{"compound": "VPd5Au4", "space_group": "P4/mmm", "method": "r²SCAN", "resistivity times mean free path along worst axis [×10⁻¹⁶ Ω m²]": 31.9}
{"compound": "Cu3Au-type ZrIr3", "method": "PET-OMAD-S (machine-learned potential)", "formation energy [eV per atom]": -0.74}
{"compound": "Ca(SCN)2 (calcium thiocyanate)", "space_group": "C2/c", "system": "calcium self-interstitial (Ca_i)", "method": "HSE", "remark": "further charges may be stable", "transition level above valence band (+2/0) [eV]": 2.54, "transition level below conduction band (+2/0) [eV]": 2.06}
{"compound": "Rb2Li5B7O14", "space_group": "Ama2", "method": "r²SCAN", "remark": "without LO-TO splitting", "highest zone-center phonon [cm⁻¹]": 1518}
{"compound": "RbTaMoO6", "space_group": "Imma", "method": "r²SCAN + spin-orbit coupling", "valence spin splitting [meV]": 0.00, "valence spin splitting coefficient α [eV Å]": 0.00, "conduction spin splitting [meV]": 0.00, "conduction spin splitting coefficient α [eV Å]": 0.00}
{"compound": "C4H16Cl2N2O10", "space_group": "P21/c", "method": "r²SCAN+rVV10", "field gradient Vzz (N) [×10²¹ V/m²]": -2.33, "field gradient's asymmetry (N)": 0.84, "quadrupole coupling size (N) [MHz]": 1.15, "highest NQR line (N) [MHz]": 1.11, "field gradient Vzz (Cl) [×10²¹ V/m²]": -0.45, "field gradient's asymmetry (Cl)": 0.53}
{"compound": "(110)-oriented titanium dioxide-II surface", "space_group": "Pbcn", "system": "top layer O, then Ti, from the bulk band edges", "method": "r²SCAN", "surface ionization energy [eV]": 7.33, "observed": "TiO2 (P42/mnm): surface ionisation energy 8 eV ((110) face)"}
{"compound": "Cr3MnAs4", "space_group": "P2/m", "method": "HSE", "calculated band gap [eV]": 0.00}
{"compound": "Mn2Fe3Pd2", "space_group": "I4mm", "method": "r²SCAN", "remark": "doubtful: the cells may be in different spin or electronic states, so their differences needn't come from the stated change", "density of states within about 0.2 eV of the Fermi level [states/eV per atom]": 0.789, "spin polarisation near the Fermi level [%]": -19.69, "largest spin moment on one atom [μB]": 3.506}
{"compound": "ZnCoSnO4", "space_group": "Imma", "system": "at T = 600 K", "method": "r²SCAN+U", "median free path (heat carriers) [nm]": 73, "median speed (heat carriers) [km/s]": 3.3, "median lifetime (heat carriers) [ps]": 19}
{"compound": "K3BiF6", "space_group": "P2_1/c", "method": "r²SCAN", "mean Bader basin volume (K) [Å³]": 20.2, "mean Bader basin volume (Bi) [Å³]": 17.7, "mean Bader basin volume (F) [Å³]": 18.7}
{"compound": "GdBi2O4Cl", "space_group": "P4/mmm", "method": "r²SCAN", "hole mass (in the ab plane) [m_e]": 0.81, "hole mass (along c) [m_e]": 9.5}
{"compound": "La2Ir3AuSn4", "space_group": "P-4m2", "method": "r²SCAN", "resistivity times mean free path along worst axis [×10⁻¹⁶ Ω m²]": 66.3}
{"compound": "CH7N3O4S", "space_group": "P2_1/c", "method": "r²SCAN+rVV10", "volume [Å³ per atom]": 8.7, "observed": "volume 9.35 Å³/atom (diffraction)"}
{"compound": "InGeSe", "space_group": "R-3m", "system": "substitutional arsenic impurity at the selenium site (As_Se)", "method": "HSE", "transition level above valence band (0/-1) [eV]": 0.02, "transition level below conduction band (0/-1) [eV]": 0.72}
{"compound": "InAl3Sb2As2", "space_group": "Cm", "method": "HSE", "calculated band gap [eV]": 0.60}
{"compound": "Ba2HI2F", "space_group": "P-4m2", "method": "r²SCAN+rVV10", "isochoric specific heat at 298 K [J/(g K)]": 0.237}
{"compound": "VRuCoSi3", "space_group": "R3m", "system": "12 GPa", "method": "TM", "calculated band gap [eV]": 0.00}
{"compound": "In4GaSn4", "space_group": "P2/m", "method": "r²SCAN", "unscreened plasma energy of free electrons [eV]": 7.72, "least unscreened plasma energy over polarisations [eV]": 7.40, "lowest plasmon [eV]": 12.56, "plasmonic quality −ε1/ε2 at 633 nm": 1.4, "sunlight absorbed by an opaque piece [%]": 13, "daylight through a 10 nm film [%]": 12}
{"compound": "C6H18Cl4N2Pt", "space_group": "P2_1/c", "method": "r²SCAN+rVV10", "nearest neighbours (N–H) [Å]": 1.02, "nearest neighbours (H–C) [Å]": 1.09, "nearest neighbours (N–Pt) [Å]": 2.08, "nearest neighbours (Pt–Cl) [Å]": 2.32}
{"compound": "Sc2Hf4In3N3", "space_group": "C2/c", "method": "r²SCAN", "mean Bader basin volume (Sc) [Å³]": 10.7, "mean Bader basin volume (Hf) [Å³]": 14.9, "mean Bader basin volume (In) [Å³]": 27.7, "mean Bader basin volume (N) [Å³]": 12.9}
{"compound": "Ti5Al2C3", "space_group": "R-3m", "system": "(01-12) surface, ending in half a plane of TiC over Al", "method": "r²SCAN", "outer atoms move out from slab middle (Ti) [Å]": -0.14, "outer atoms move out from slab middle (C) [Å]": -0.27}
{"compound": "Sc2TiAl", "space_group": "P4/mmm", "method": "r²SCAN", "magnetisation [T]": 0.36, "spin polarisation at Fermi level [%]": 15}
{"compound": "(10-11)-oriented Y3AlO6 surface", "space_group": "R-3", "system": "top layer half a plane of Y, then O, from the bulk band edges", "method": "r²SCAN", "surface ionization energy [eV]": 5.18}